Calculated properties

compound  space group  case  method  remark  net magnetic moment [μB/atom]  measured
titanium manganese tin germanide Ti3Mn3SnGe2  P-62m  -  r2SCAN  -  0.9  -
cobalt nickel silicide CoNiSi2  P4mm  cell parameters taken from PtNiSi2  rMS-RPBEl  -  0.2  -
Zn2NiO4  Imma  -  r2SCAN  -  0.0  -
TbPd2PtB  P4mm  -  r2SCAN  4f moments left out  0.0  -
HfV2SSe5  P3m1  -  r2SCAN  -  0.2  -
strontium silver neptunium bromide SrAg2NpBr8  P-1  -  r2SCAN+U  -  0.0  -
BaCo2In3 intermetallic  Cmcm  -  r2SCAN  -  0.0  -
Ni7Ga3  C2/m  -  r2SCAN  -  0.0  -
copper zirconium oxide Cu3ZrO5  P-1  -  r2SCAN  -  0.0  -
L12 CrPd3  Pm-3m  +2.25% shear strain between [110] and [001]  r2SCAN  not the ground state  0.8  -
MnPt5As  P4/mmm  -  r2SCAN  -  0.7  saturation moment per atom = 0.5059 μB (tetragonal MgPt5As-type, powder, 1.8 K, field-dependent magnetisation)
calcium platinum silicide Ca2PtSi2  C2/m  -  r2SCAN  -  0.0  -